First-principles data

[r2SCAN+U] CsPuO2(CO3) (P6_3/mmc): volume = 17.0 Å³/atom
[SevenNet-0 (machine-learned potential)] W2Ta3 (C2/m): volume = 17.4 Å³/atom
[r2SCAN] AuCu2GeTe4 (Aem2): volume = 27.4 Å³/atom
[rVV10] Pb2MnO2Cl2 (I4/mmm): volume = 19.4 Å³/atom
[MS1] Pt2AgIn (P4/mmm): volume = 16.3 Å³/atom
[r2SCANh] Cs4TlZr7Ti4Nb7O42 (P1): volume = 17.1 Å³/atom
[r2SCAN+rVV10] Cd4As2IF (I-42m): volume = 26.9 Å³/atom
[r2SCAN] ZnInSbTe (R3m): volume = 32.1 Å³/atom
[PET-OMat-S+D3(BJ) (machine-learned potential)] MgB2SeS3 (Cm), (100) plane strained biaxially by +0.75%: volume = 17.4 Å³/atom
[MACE-MPA-0 (machine-learned potential)] ordered CsSnP0.5Sb0.5 (P3m1): volume = 37.7 Å³/atom
[OFR2] Sc2NiAg (Fm-3m): volume = 17.5 Å³/atom
[r2SCAN] hexagonal Y2O3 (P-3m1): volume = 13.5 Å³/atom; vs experimental value: Y2O3 (Ia-3): volume 14.87 Å³/atom (diffraction)
[r2SCAN] V8AlGe2 (C2/m): volume = 13.8 Å³/atom
[r2SCAN+U] HfV2O6 (C2/m): volume = 13.6 Å³/atom
[r2SCAN] MgTaVCoIr2Sb3 (Cc): volume = 18.6 Å³/atom
[PBEsol] Mg4CuAg3Sb4 (P-43m): volume = 21.8 Å³/atom
[r2SCAN] Ta3Ru4Sn (Pmmm): volume = 15.9 Å³/atom
[r2SCAN] BaHgGe2O6 (C2/c): volume = 15.2 Å³/atom
[vdW-DF-cx] Y4PdCu2Zn (R-3m): volume = 20.5 Å³/atom
[HISS] Mg2Pb2SnS5 (R3m): volume = 22.4 Å³/atom
[r2SCAN+rVV10] BaTeSe (Amm2): volume = 33.8 Å³/atom
[r2SCAN] Sc6SnS3 (P2_1/m): volume = 20.5 Å³/atom
[r2SCAN+rVV10] In2SnS5 (P-1): volume = 23.2 Å³/atom
[PET-OMat-S (machine-learned potential)] ordered Sn0.5Ge0.5S1.5Se0.25Te0.25 (Cm): volume = 23.8 Å³/atom
[r2SCAN] Ti3Co4Ga (R-3m): volume = 12.8 Å³/atom
[r2SCAN+rVV10] In0.733Y0.267Te (Fm-3m), chemically disordered alloy: volume = 31.4 Å³/atom
[rev-vdW-DF2] AgGaCl4 (P-1): volume = 26.7 Å³/atom
[HSE06] WCoAl5 (P4/mmm): volume = 14.7 Å³/atom
[r2SCAN] RbScPb (P4/nmm): volume = 37.8 Å³/atom
[r2SCAN+D3(BJ)] VWS3Se (P3m1): volume = 18.3 Å³/atom
[SevenNet-l3i5 (machine-learned potential)] FePtNi (Amm2) (remark: doubtful: it relaxed to a cell whose proportions differ from the given one's by over 8%): volume = 12.8 Å³/atom
[r2SCAN] IrCu3 (P4/nmm): volume = 12.2 Å³/atom